BaCuP2O7 in P-1 / r2SCAN / volume: 13.0 Å³/atom; vs lab value: volume 12.84 Å³/atom (diffraction)
Pb4SbBr5 in C2/m / PBEsol / volume: 35.9 Å³/atom
ZnAgCr4Te5Se3 in Cm / PET-OMat-S (machine-learned potential) / volume: 24.8 Å³/atom
Ni2PdVGe2 in P4mm, under 10 GPa / MS-PBEl / volume: 12.6 Å³/atom
Sr3MgO in Pm-3m / AM05 / volume: 28.9 Å³/atom
Ca(BF4)2 (calcium tetrafluoroborate) in Pnma / r2SCAN / volume: 12.6 Å³/atom; vs lab value: Ca(BF4)2 (Pbca): volume 12.56 Å³/atom (diffraction)
Sr7Cu4Tc6O21 in C2/m / r²SCAN+U / volume: 12.8 Å³/atom
NiB in Cmcm / PBEsol / volume: 7.8 Å³/atom; vs lab value: volume 8.02 Å³/atom (diffraction)